Formula; Symmetry; System; Method; Remark; Calculated band gap [eV]; lab value
LiNbO3-type FeScO3; R3c, rhombohedral; -; r2SCAN+U; -; 2.97; -
Na2MgAl10O17; R3m; -; r2SCAN+rVV10; -; 4.79; -
3R-AgRhO2; -; -; rSCAN; -; 0.81; band gap 1.7 eV (powder, diffuse reflectance)
SrMgZn4P4; C2/m; -; evGW0; -; 1.32; -
Ba2NiVS6; P-3m1; -; PBEsol; -; 0.00; -
zinc-blende boron nitride; -; at 2 GPa; r2SCAN; -; 4.98; BN (cubic, F-43m) at ambient pressure: band gap 6.4 eV
orthorhombic Tl3(BH4)Br2; C222, orthorhombic; -; r2SCAN+rVV10; -; 2.39; -
B1 sodium fluoride; -; at 1.5 GPa; mBJ; -; 11.21; NaF (Fm-3m) at ambient pressure: band gap 11.9 eV
AlWO3F3; R3; -; HSE06; -; 5.53; -
rhombohedral Al4PAs3; R3m, rhombohedral; -; GW (G0W0@PBE); doubtful: the k-mesh, or the interpolation on it, may be too coarse; 2.05; -
monoclinic In2GaAl3Sb6; Cm, monoclinic; -; HSE06@PBE; -; 0.77; -
cubic InAl3As4; P-43m, cubic; -; GW (G0W0@PBE); -; 2.08; -
hexagonal NdRu3Si2; P6/mmm, hexagonal; -; r2SCAN; 4f levels left out; 0.00; -
monoclinic Zn2HgS2Se; Cm, monoclinic; -; LDA; -; 0.69; -
orthorhombic BiCd2O2(AsO4); Cmc21, orthorhombic; -; HSE06; -; 3.70; -
triclinic ScB2CO6; P-1, triclinic; -; r2SCAN; -; 3.47; -
hexagonal TaSbS2; P-6m2, hexagonal; -; PBE; -; 0.00; -
rhombohedral Ni2CuSn; R3m, rhombohedral; +2% (0001) biaxial strain; PBEsol; -; 0.00; -
Ge3Si5; Pm; -; HSE06@PBE; -; 0.98; -
tetragonal BaMgZnSb2; I-4m2, tetragonal; -; HSE06; -; 0.51; -
cubic La2ScMg; Fm-3m, cubic; -; PBEsol; -; 0.00; -
cubic perovskite cesium tin fluoride; -; -; HSE06; -; 2.32; -
antifluorite disodium sulfide; Fm-3m, cubic; at 1.5 GPa; HSE06; -; 3.71; -
antifluorite rubidium sulphide; Fm-3m, cubic; +1.2% (110) biaxial strain; HSE06; -; 2.97; -